Simulation summary

When MoPt2-type Pt₂W (at T = 600 K) is calculated with r2SCAN (remark: metallic, and in good metals electrons carry most of the heat; by r2SCAN, their part is 45 W/(m K) at 300 K; the lattice part leaves out scattering by electrons, so may be too high), the lattice thermal conductivity (a) is 8.8 W/(m K), the lattice thermal conductivity (b) is 5.3 W/(m K) and the lattice thermal conductivity (c) is 4.6 W/(m K).

When ZrCo7 [Fm-3m] is calculated with r2SCAN, the density is 8.643 g/cm³, the mean distance to the nearest neighbour is 2.577 Å, the lattice constant a is 7.288 Å and the mean distance from the Co site to its 12 nearest neighbours is 2.577 Å.

We ran r2SCAN on Al₈Cr₄Th [I4/mmm] and found that its electrons per atom (filled shells, Al 3p) is 2.2 and its band centre from the Fermi level (filled shells, Al 3p) is -3.71 eV.

We ran HSE06 on the inner-shell 1s electrons of C atoms in cubic TiC and found that its binding energy from the Fermi level is 281.09 eV.

We ran TM on SnTaZrS₆ [Cm] (-0.5% isotropic strain within the (001) plane) and found that its density of states within about 0.2 eV of the Fermi level is 0.252 states/eV per atom.

We ran r2SCAN+U on FeZnO₂ [P4₂/mmc] and found that its shear modulus is 34 GPa and its Young's modulus is 94 GPa.

When Cu₂SmSi₂ [I4/mmm] is calculated with r2SCAN, the reflectance (450 nm) is 49 %, the reflectance (550 nm) is 47 %, the reflectance (633 nm) is 53 % and the reflectance (650 nm) is 54 %.

We ran PBEsol on HgZrF6 [R-3] and found that its static dielectric constant is 7.9.

When MnCs₂F₂I₄ [I4/mmm] is calculated with BEEF-vdW, the volume is 41.3 Å³/atom.

We ran r2SCAN+D3(BJ) on S [Cmme] and found that its volume is 24.2 Å³/atom. Experiment gives S (Fddd) a volume of 25.32 Å³/atom (diffraction).

When I4/mmm Ba2ZnN2(110) on F-43m InP(110), fit 2 is calculated with r2SCAN+rVV10 with HSE06 band edges, the valence offset (film less substrate) is -0.268 eV and the conduction offset (film less substrate) is -0.466 eV.

When GaAl2BN4 [Pm] is calculated with PET-OMAD-S (machine-learned potential) (remark: without LO-TO splitting), the highest zone-center phonon frequency is 887 cm-1.

When holes in LaLuO3 [R-3] is calculated with HSE06 + SOC, the Seebeck coefficient at 900 K (doping 1e+18 per cm³) is 813 μV/K, the Seebeck coefficient at 900 K (doping 1e+19 per cm³) is 614 μV/K, the Seebeck coefficient at 900 K (doping 1e+20 per cm³) is 416 μV/K and the Seebeck coefficient at 900 K (doping 1e+21 per cm³) is 219 μV/K.

When Fe₂TaHf [P4/mmm] is calculated with r2SCAN, the states at Fermi level with spin-orbit coupling is 0.60 per eV per atom and the cohesive energy with spin-orbit coupling is 5.79 eV/atom.

We ran r2SCAN on La₄SiO₂ [Cmcm] and found that its energy above hull is 59 meV/atom, its cohesive energy is 5.68 eV/atom and its density is 6.43 g/cm³.

When Co₆Zn₄MgO₁₆ [Cm] is calculated with r2SCAN+U shifted to the HSE06 gap, the refractive index at long wavelengths is 2.86, the electronic permittivity is 8.17, the refractive index at 589 nm is 2.94, the birefringence at long wavelengths is 0.277, the birefringence at 589 nm is 0.252 and the onset of direct absorption at 1 per μm is 0.90 eV.

When C19H13ClN2 [P-1] is calculated with r2SCAN+rVV10, the volume is 9.8 Å³/atom.

When C₂H₆Br₂SSe [P2₁/c] is calculated with r2SCAN+rVV10, the formation energy is -0.20 eV/atom.

We ran r2SCAN+rVV10 on TaCa₂Tl₃S₆ [C2/m] and found that its electron density of states mass is 0.95 m_e, its effective density of conduction states at 300 K is 2.3e+19 per cm³, its distance to the next conduction band is 0.20 eV, its hole mass is 0.29 m_e, its hole density of states mass is 0.33 m_e and its effective density of valence states at 300 K is 4.8e+18 per cm³.

When HgZn2Te3 [Imm2] is calculated with HSE06, the net magnetic moment is 0.00 μB/atom.

When Ga₄Pt₇La₃ [C2/m] is calculated with r2SCAN, the interband ε2 (0.5 eV) is 66, the interband ε2 (0.75 eV) is 48, the interband ε2 (1 eV) is 33, the interband ε2 (1.25 eV) is 28, the interband ε2 (1.5 eV) is 23 and the interband ε2 (2 eV) is 18.

We ran r2SCAN with HSE06 band edges on the Zn vacancy in ordered Ba₀.₅Sr₀.₅ZnOSe [P3m1] (on the 1c lattice site with fractional coordinates 2/3, 1/3, 0.77) and found that its unpaired electrons (charge +3) is 1, its unpaired electrons (charge +2) is 0.00, its unpaired electrons (charge 0) is 0.00 and its unpaired electrons (charge -2) is 0.00.

We ran r2SCAN + SOC on mobile electrons in RbPO₂F₂ [Pnma] and found that its Seebeck coefficient at 300 K (doping 1e+18 per cm³) is -414 μV/K, its Seebeck coefficient at 300 K (doping 1e+19 per cm³) is -223 μV/K and its Seebeck coefficient at 300 K (doping 1e+20 per cm³) is -74 μV/K.

When TaCr₂/4H-SiC(0001) is calculated with r2SCAN with HSE06 band edges (remark: this method failed its lab check), the electron barrier is 1.69 eV and the hole barrier is 1.44 eV.

We ran r2SCAN on SrZrSi2O7 [P21/c] (at 300 K) and found that its frequency below which heat is carried (50%) is 53 cm-1 and its frequency below which heat is carried (90%) is 164 cm-1.

When Be₂CuB [Pnma] is calculated with r2SCAN, the bulk modulus is 167 GPa.

We ran HSE06 on Fe on Ga's site next to Ge on Ga's site in β-Ga2O3 [C2/m] and found that its net spin moment (charge +2) is 4 μB, its net spin moment (charge +1) is 5 μB and its net spin moment (charge 0) is 4 μB.

We ran r2SCAN with HSE06 band edges on Sb on Ge's site in Bi2Ge3O9 [P63/m] and found that its zero phonon line (electron capture at charge 0) is 2.33 eV, its relaxation energy (electron capture at charge 0) is 1.32 eV, its mean phonon energy (electron capture at charge 0) is 52 meV, its lower bound on the Huang Rhys factor (electron capture at charge 0) is 25.5, its classical barrier to nonradiative capture (electron capture at charge 0) is 0.19 eV and its emission peak if radiative (electron capture at charge 0) is 1.01 eV.

When LuMoO4F [P-1] is calculated with PBEsol (remark: doubtful), the hole mass (harmonic mean over directions) is 5.253 m_e.

When Ca2LaGa4 [Immm] is calculated with r2SCAN, the formation energy is -0.66 eV/atom.

When Fe3Pd5 [Cmmm] is calculated with r2SCAN, the calculated band gap is 0.00 eV.

We ran r2SCAN on PbCdK₂ [Cmcm] (at T = 300 K) and found that its lattice thermal conductivity within one 100 nm grain (a) is 0.44 W/(m K), its lattice thermal conductivity within one 100 nm grain (b) is 0.42 W/(m K) and its lattice thermal conductivity within one 100 nm grain (c) is 0.58 W/(m K).